First-principles data

| compound | symmetry | case | theory | remark | result | observed |
|---|---|---|---|---|---|---|
| Ta₃V₃C (tantalum vanadium carbide) | Fd3̄m | - | r2SCAN | - | electric field gradient (EFG) Vzz at tantalum nuclei -17.7 ×10²¹ V/m²; asymmetry parameter of the electric field gradient at Ta 0.26; abs(CQ) for Ta 1360 MHz; highest Ta NQR frequency 289 MHz; electric field gradient (EFG) Vzz at carbon nuclei 0.01 ×10²¹ V/m² | - |
| rhombohedral Ga₂O₃(101̄1)/cubic Ca₃SnO(100) | - | - | r2SCAN+rVV10 with HSE06 band edges | - | valence band lineup (Ga₂O₃ measured from Ca₃SnO) -4.74 eV; conduction band lineup (Ga₂O₃ measured from Ca₃SnO) -0.35 eV | - |
| LiVFeSi | F-43m | 57Fe Mössbauer spectrum | r2SCAN | - | δIS (Fe, rel. to α-Fe) -0.17 mm/s; ΔEQ(Fe) 0.00 mm/s | - |
| B3AlNAs3 | P3m1 | - | r2SCAN | - | average volume per atom 13.8 A^3/atom | - |
| Cd₃TeS₂ | C2 | - | LDA | doubtful: it includes the strain energy of another functional's geometry | E_mix (ref. CdTe and CdS, both P3121) 24.89 meV atom⁻¹ | - |
| PtZn₂Ge (platinum zinc germanide) | P6₃/mmc | +1.5% biaxial strain in the (0001) plane | MGGAC | - | electronic DOS in a window of about ±0.2 eV centered on the Fermi energy 0.169 states/eV per atom | - |
| HfHgGa2 | P4/mmm | - | LDA | - | electronic DOS in a window of about ±0.2 eV centered on the Fermi energy 0.330 states/eV per atom; average band velocity magnitude at EF 7.494 10⁵ m/s | - |
| AuY₄Se₂S | P2/m | - | r2SCAN | - | electric field gradient (EFG) Vzz at sulfur nuclei -1.50 ×10²¹ V/m²; asymmetry parameter of the electric field gradient at S 0.97; abs(CQ) for S 2.51 MHz; highest S NQR frequency 1.44 MHz | - |
| BaNb₂O₆ (barium niobium oxide) | R3m | - | r2SCAN | - | average volume per atom 14.4 A^3/atom | BaNb2O6 (P21/c): volume = 13.86 Å³/atom (diffraction) |
| AlCdBS₄ | I4̄ | - | r2SCAN+rVV10 | - | average volume per atom 20.2 A^3/atom | - |
| AlGaCu₂Se₂S₂ | C2 | S vacancy | HSE06 | - | (+2/0) thermodynamic transition level above the valence band edge 0.32 eV; (+2/0) thermodynamic transition level below the conduction band edge 1.85 eV; (0/-1) thermodynamic transition level above the valence band edge 1.72 eV; (0/-1) thermodynamic transition level below the conduction band edge 0.45 eV; (-1/-2) thermodynamic transition level above the valence band edge 1.85 eV; (-1/-2) thermodynamic transition level below the conduction band edge 0.32 eV | - |
| Fe5Ga | P4/mmm | - | PET-OMat-S (machine-learned potential) | without LO-TO splitting | highest optical phonon frequency at Γ 277 cm-1 | - |
| Sc-Co-Rh compound Sc₅Co₄Rh | P4/mmm | - | r2SCAN | - | reflectance (λ = 450 nm) 46 %; reflectance (λ = 550 nm) 46 %; reflectance (λ = 633 nm) 46 %; reflectance (λ = 650 nm) 47 % | - |
| Ca₃SiO | Pm3̄m | - | HSE06 with spin–orbit coupling | - | intrinsic Seebeck coefficient at room temperature -28 μV K⁻¹; intrinsic Seebeck coefficient at 600 K 40 μV K⁻¹; intrinsic Seebeck coefficient at 900 K 56 μV K⁻¹ | - |
| Nb-Ni-Au-Zn compound NbNiAuZn | P4mm | - | r2SCAN | - | modulus of rigidity (G) 49.7 GPa; Young's modulus (Y) 136 GPa; negative ratio of transverse to axial strain 0.37; mass per unit volume 11.7 g/cm3; B 170 GPa; universal anisotropy index A^U 2.0 | - |
| CsMg₄P₃ (cesium magnesium phosphide) | P4/mmm | - | r2SCAN0 | - | calculated E_gap 2.83 eV | - |
| anti-Ruddlesden–Popper Bi₂Ca₄O | - | vanadium-on-Ca substitution, site 4c at 0 0.5 0, in the growth that favours it most | r2SCAN+rVV10 with HSE06 band edges | - | formation energy (charge +1, Fermi level at VBM) 0.42 eV; formation energy (charge 0, Fermi level at VBM) 0.34 eV; formation energy (charge -1, Fermi level at VBM) 1.87 eV | - |
| Rb₂Mg₅As₄ (rubidium magnesium arsenide) | Cmcm | C-on-As substitution, site 8g at 0.16 0.75 0.25 | r2SCAN+rVV10 with HSE06 band edges | further charges may be stable | unpaired electron count at charge 0 1; unpaired electron count at charge -1 0.00 | - |
| Hf-Ta-Nb compound Hf₂TaNb₅ | I4/mmm | - | r2SCAN | - | ΔEf 0.06 eV atom⁻¹ | - |
| L12 Fe3Pt | Pm-3m | Au substituting for Pt, 1 in 8 | AM05 | - | electronic DOS in a window of about ±0.4 eV centered on the Fermi energy 1.130 states/eV per atom; spin polarization around the Fermi energy -53.77 %; M_tot per cell 67.31 Bohr magnetons; largest local magnetic moment (spin contribution) 2.687 Bohr magnetons | - |
| Nb₂PdTe₆ (niobium palladium telluride) | C2/m | - | vdW-DF-cx | - | sliding barrier ΔE_slide 7.78 meV Å⁻²; sliding barrier ΔE_slide (larger value if there are two inequivalent gaps) 7.78 meV Å⁻² | - |
| BaCoS2 | P-1 | - | r2SCAN | - | modulus of rigidity (G) 24.4 GPa; Young's modulus (Y) 63.6 GPa; negative ratio of transverse to axial strain 0.30; mass per unit volume 4.68 g/cm3; B 53.3 GPa; universal anisotropy index A^U 2.4 | - |
| Ti-Pd-Au compound Ti₄PdAu | Cmmm | - | HISS | - | lowest ω_opt(Γ) (< 0 if imaginary) -52.50 cm-1 | - |
| La₂Ni₃Sb₄ (lanthanum nickel antimonide) | P4̄m2 | - | r2SCAN | - | density of states at the Fermi level with spin-orbit coupling 0.44 per eV per atom | - |
| TaWB (tantalum tungsten boride) | Cmcm | (0 1 0) face, B termination above Ta | r2SCAN | - | surface formation energy 3.46 J/m^2 | - |
| Sc3MgN | Pm-3m | - | r2SCAN | - | mean atoms-in-molecules (AIM) charge on Sc 0.98 e; mean atoms-in-molecules (AIM) charge on Mg -0.83 e; mean atoms-in-molecules (AIM) charge on N -2.11 e | - |
| BaGaBO₃F₂ | P6₃/m | - | HSE06 | - | calculated E_gap 7.21 eV | - |
| SrCa₆O₁₇P₄ | R3̄m | - | r2SCAN | has imaginary modes; without LO-TO splitting | highest optical phonon frequency at Γ 1097 cm-1 | - |
| Mg-Cu-Zn compound MgCu₂Zn₃ | Cmcm | - | r2SCAN | - | 3d-projected local density of states at the Fermi level per eV per copper atom 0.063; 3d-projected local density of states at the Fermi level per eV per zinc atom 0.006 | - |
| MgSnN2 | P4/m | - | HSE06 | - | average volume per atom 16.3 A^3/atom | - |
| C₉H₁₀ClF₂NPd | P1̄ | - | r2SCAN+rVV10 | - | hole effective mass mh* at 24° from [100] 9.8 m₀; mh* at 20° from [111̄] 37 m₀ | - |
| CuNiP (copper nickel phosphide) | P4/nmm | - | PET-OMat-S (machine-learned potential) | - | ΔEf -0.25 eV atom⁻¹ | - |